First-principles data

Compound	Space group	Theory	Remark	Result	experiment
La6Ir3Sb	No. 11	r2SCAN meta-GGA	-	La 5d partial density of states at the Fermi level per eV per La atom 0.68; La 4f partial density of states at the Fermi level per eV per La atom 0.059; Ir 5d partial density of states at the Fermi level per eV per Ir atom 0.11; Sb 5s partial density of states at the Fermi level per eV per Sb atom 0.010; Sb 5p partial density of states at the Fermi level per eV per Sb atom 0.17	-
titanium nitride (100) [Fm-3m] on top of silver sulfate (001) [Fddd]	-	r2SCAN+rVV10	-	d_min (film–substrate) 2.07 Å; interface dipole barrier -2.00 eV	-
P63/mmc Ti3SiC2(10-12) on I-42m Cu2CdGeTe4(001)	-	r2SCAN+rVV10	-	d_min (film–substrate) 1.95 Å; interface dipole barrier -0.12 eV	-
CuGaCl4	P-42c	r2SCAN meta-GGA	-	K/μ 1.91; longitudinal speed of sound 2.81 km/s; speed of sound (transverse waves) 1.56 km/s; Debye velocity 1.74 km/s; θ_D 177 K; minimum lattice thermal conductivity 0.39 W/(m·K)	-
PbSn3Te4	No. 221	HSE06 hybrid DFT	without spin-orbit coupling	calculated E_gap 0.2 eV	-
In2Se3-tet on MoSSe	-	r2SCAN+rVV10	-	interlayer binding energy 14.52 meV/Å^2; vertical distance between the layers 3.524 Å; interfacial dipole step ΔV -0.009 eV	-
Cs2PaOCl5	No. 107	r2SCAN shifted to the HSE06 gap + spin-orbit coupling	-	zero-frequency electronic refractive index 1.69; high-frequency dielectric constant ε_∞ 2.87; n at 589 nm 1.72; Δn(λ → ∞) 0.012; refractive-index anisotropy at 589 nm 0.010; V_d 43	-
C6H6Cl2N4O2	No. 2	r2SCAN+rVV10	-	electron occupation of the 2p subshell per carbon atom 2.2; C 2p-band center vs. VBM (occupied states) -5.46 eV; electron occupation of the 1s subshell per hydrogen atom 0.6; H 1s-band center vs. VBM (occupied states) -5.08 eV; electron occupation of the 2p subshell per oxygen atom 4.4; O 2p-band center vs. VBM (occupied states) -3.41 eV	-
RaSrF4	No. 141	r2SCAN shifted to the HSE06 gap + spin-orbit coupling	-	lowest photon energy with direct absorption coefficient α_dir ≥ 1 μm⁻¹ 8.27 eV; calculated absorption onset energy minus bandgap 0.33 eV; lowest photon energy with direct absorption coefficient α_dir ≥ 10 μm⁻¹ 8.92 eV; α_direct at λ = 589 nm 0.00 per μm; ideal PCE at 0.5 μm absorber thickness (direct transitions only) 0.0 %	-
Ag2SiS3	No. 9	r2SCAN meta-GGA	-	high-frequency edge of the phonon DOS 608 cm⁻¹; highest LO phonon frequency at Γ 608 cm⁻¹	-
C7H5Br2O2Re	No. 11	r2SCAN+rVV10 shifted to the HSE06 gap	-	principal index of refraction at λ = 589 nm with vibration direction 10° from c 1.98; index of refraction at 29° to the a-axis for a wavelength of 589 nm 2.08; refractive index for 589 nm light polarised parallel to the b-axis 2.09	-
CdPb2ZnO4	No. 44	HSE06 hybrid DFT	-	calculated E_gap 2.4 eV	-
Sc5Sb4Te	Immm	r2SCAN+rVV10	-	Sc 3d partial density of states at the Fermi level per eV per Sc atom 0.41; Sb 5s partial density of states at the Fermi level per eV per Sb atom 0.002; Sb 5p partial density of states at the Fermi level per eV per Sb atom 0.063; Te 5s partial density of states at the Fermi level per eV per Te atom 0.002; Te 5p partial density of states at the Fermi level per eV per Te atom 0.042	-
HfFeH3	No. 63	HSE06 hybrid DFT	-	calculated E_gap 0.9 eV	-
Na2CeCdO4	No. 10	r2SCAN meta-GGA	-	energy offset between the first and second valence bands 0.00 eV	-
corundum-type V2O3	R-3c	HSEsol	-	volume 10 Å^3/atom	volume 9.91 Å³/atom (diffraction)